Task: estimate the GGA-PBEsol result for Ni$_5$AgSn$_2$ (Amm2, No. 38).
Answer: phonon-limited resistivity at 300 K 12 μΩ cm

Q: What does GGA-PBEsol give for In$_3$P$_2$As (P-3m1, No. 164) (+0.5% uniaxial strain parallel to [0001])?
A: The phonon-limited resistivity at 300 K is 30 μΩ cm.

Task: estimate the GGA-PBEsol result for hexagonal Laves phase Be$_2$V.
Answer: phonon-limited resistivity at 300 K 32 μΩ cm

Q: What does r²SCAN give for Na$_2$ZrN$_2$ (P-3m1, No. 164)?
A: The phonon-limited resistivity at 300 K is 31 μΩ cm.

Q: What does r²SCAN give for TaV2C (C2/m)?
A: The phonon-limited resistivity at 300 K is 33 μΩ cm.

Q: What does GGA-PBEsol give for Hf$_2$AlO (P6$_3$/mmc, No. 194) (in the Ti$_2$AlO lattice)?
A: The phonon-limited resistivity at 300 K is 40 μΩ cm.

Task: estimate the GGA-PBEsol result for Hf$_2$Nb$_2$Zn (I4/mmm, No. 139).
Answer: phonon-limited resistivity at 300 K 33 μΩ cm

Task: estimate the GGA-PBEsol result for MoNb2N3 (P63/mmc).
Answer: phonon-limited resistivity at 300 K 30 μΩ cm

Task: estimate the r²SCAN result for YB (R-3m).
Answer: phonon-limited resistivity at 300 K 43 μΩ cm

Q: What does GGA-PBEsol give for Cu$_2$Ni$_3$Sn$_2$ (R-3m, No. 166) (in the Au$_2$Ni$_3$Sn$_2$ lattice)?
A: The phonon-limited resistivity at 300 K is 20 μΩ cm.

Q: What does r²SCAN give for TaB2 (I41/amd)?
A: The phonon-limited resistivity at 300 K is 9 μΩ cm.
In the lab, TaB2 (P6/mmm) shows a resistivity of 14 μΩ cm (295 K, handbook value).

Task: estimate the r²SCAN result for HfZrN2 (I41/amd).
Answer: phonon-limited resistivity at 300 K 17 μΩ cm